Computed values

| Compound | Symmetry | Method | Remark | Energy of formation [eV per atom] | observed |
|---|---|---|---|---|---|
| Pb2SnCl6 | P42/mnm | r2SCAN+rVV10 | - | -1.3 | - |
| RbLiTeS3 | Cmcm | r2SCAN+rVV10 | - | -0.8 | - |
| Nb2Se3 | P3m1 | r2SCAN+rVV10 | - | -1.0 | - |
| CdBr2 | Fm-3m | HSE06 hybrid DFT | - | -0.7 | CdBr2 (C19, R-3m): formation enthalpy = -316.2 kJ/mol, or -1.092 eV/atom (298.15 K) |
| Sc3CrRu4 | P4/mmm | r2SCAN meta-GGA | - | -0.4 | - |
| AgScPt2Ga2 | P-3m1 | HSE06 hybrid DFT | doubtful: it includes the strain energy of another functional's geometry | -0.8 | - |
| NbCo3 | R-3m | r2SCAN meta-GGA | - | 0.0 | NbCo3 (phase not stated): formation enthalpy = -14.1 kcal/mol (298 K) |
| HfSnN2 | R3m | HSE06 hybrid DFT | - | -0.6 | - |
| Hf4Ag3PdCu4 | Cmmm | r2SCAN meta-GGA | - | -0.2 | - |
| Na2CrF4 | P21/c | r2SCAN+U | - | -2.9 | - |
| Mg2AgAl2 | C2/m | r2SCAN meta-GGA | - | 0.0 | - |
| Cd4S3 | R-3m | PET-OMat-S (machine-learned potential) | - | -0.4 | - |
| In3GaNSb3 | Pm | PET-OMat-S (machine-learned potential) | - | 0.1 | - |
| SmNdMn2Ni8 | Pmmm | GGA-PBE | - | -0.2 | - |
| RbSnSe2F | P21/m | WC | doubtful: it includes the strain energy of another functional's geometry | -1.3 | - |
| MgGaAlTe4 | I-4 | r2SCAN+rVV10 | - | -0.6 | - |
| GaMo4S8 | F-43m | rev-vdW-DF2 | - | -0.9 | - |
| Ag3PuCl6 | R-3 | r2SCAN+rVV10 | - | -1.4 | - |
| Rb3AcPu2S6 | C2/m | r2SCAN+rVV10 | - | -2.0 | - |
| Ti2NiN | Cmcm | r2SCAN meta-GGA | - | -1.1 | - |
| Cr2AlB | P63/mmc | mBEEF | - | 0.1 | - |
| Ba3Pd | Pnma | r2SCAN meta-GGA | - | -0.3 | - |
| La3Bi2S | P-3m1 | r2SCAN+rVV10 | - | -1.6 | - |
| Ti2Se9 | P-1 | r2SCAN+rVV10 | - | -0.7 | - |
| SrAl2O4 | Fd-3m | HSE06 hybrid DFT | - | -2.8 | SrAl2O4 (P21): formation enthalpy = -2325 kJ/mol (298 K, Barin's thermochemical tables) |
| Be3Zn3S2Se4 | Cm | r2SCAN meta-GGA | - | -0.9 | - |
| MgPd11P2 | P4/mmm | r2SCAN meta-GGA | - | -0.5 | - |
| Rb3SrHg2F9 | P-3m1 | r2SCAN meta-GGA | - | -2.6 | - |
| Ni(NH3)2Cl2 | C2/m | r2SCAN+U+rVV10 | - | -0.7 | - |
| Rh2NiSn | Fm-3m | r2SCAN meta-GGA | - | -0.3 | - |
| Y3PdCu3 | Imm2 | r2SCAN meta-GGA | - | -0.4 | - |
| NaPaNpSe4 | Imma | r2SCAN+rVV10 | - | -1.6 | - |